{"compound": "Sc₄VRu₅", "space_group": "P4/mmm, tetragonal", "method": "DFT-r2SCAN", "cell volume per atom [Å^3/atom]": 15.7}
{"compound": "Hf₃SSeTe₄", "space_group": "P3m1, trigonal", "system": "+1.6% biaxial strain in the (0001) plane", "method": "rev-vdW-DF2", "cell volume per atom [Å^3/atom]": 28.3}
{"compound": "cadmium indate", "space_group": "P-42m, tetragonal", "experimental value": "CdIn2O4 (Fd-3m): volume = 13.75 Å³/atom (diffraction)", "method": "DFT-r2SCAN", "cell volume per atom [Å^3/atom]": 17.6}
{"compound": "FeB-type titanium monoboride", "experimental value": "volume = 10.67 Å³/atom (diffraction)", "method": "vdW-DF3-opt2", "cell volume per atom [Å^3/atom]": 10.5}
{"compound": "MgTaO₃", "space_group": "I-4m2, tetragonal", "method": "DFT-r2SCAN", "cell volume per atom [Å^3/atom]": 11.7}
{"compound": "TlNpSn₂Cl₈", "space_group": "P-1, triclinic", "method": "r2SCAN+rVV10", "cell volume per atom [Å^3/atom]": 30.6}
{"compound": "EuZnGeS₄", "space_group": "Fddd, orthorhombic", "experimental value": "volume = 23.04 Å³/atom (296 K, diffraction)", "method": "r2SCAN+rVV10", "cell volume per atom [Å^3/atom]": 22.3}
{"compound": "ScPtZn₂", "space_group": "Fm-3m, cubic", "method": "DFT-r2SCAN", "cell volume per atom [Å^3/atom]": 15.2}
{"compound": "elpasolite CLYC", "space_group": "Fm-3m, cubic", "experimental value": "volume = 28.82 Å³/atom (diffraction)", "method": "r2SCAN+rVV10", "cell volume per atom [Å^3/atom]": 28.0}
{"compound": "NaNbSiO₅", "space_group": "P2₁/c, monoclinic", "method": "DFT-r2SCAN", "cell volume per atom [Å^3/atom]": 12.2}
{"compound": "HfP2", "space_group": "Pnma", "method": "DFT-r2SCAN", "cell volume per atom [Å^3/atom]": 16.4}
{"compound": "Zn2Ge3O8", "space_group": "Cmc21", "experimental value": "Zn2Ge3O8 (P4332): volume = 10.65 Å³/atom (diffraction)", "method": "DFT-r2SCAN", "cell volume per atom [Å^3/atom]": 10.1}
{"compound": "Pb2SnSiSb4", "space_group": "I-4", "method": "MS0", "cell volume per atom [Å^3/atom]": 27.4}
{"compound": "ZnAsF₅", "space_group": "C2/c, monoclinic", "method": "DFT-r2SCAN", "cell volume per atom [Å^3/atom]": 13.3}
{"compound": "MnFeCo₂", "space_group": "Fm-3m, cubic", "method": "OFR2", "cell volume per atom [Å^3/atom]": 11.2}
{"compound": "Mn₄NiIrAs", "space_group": "P4/mmm, tetragonal", "method": "DFT-r2SCAN", "cell volume per atom [Å^3/atom]": 15.0}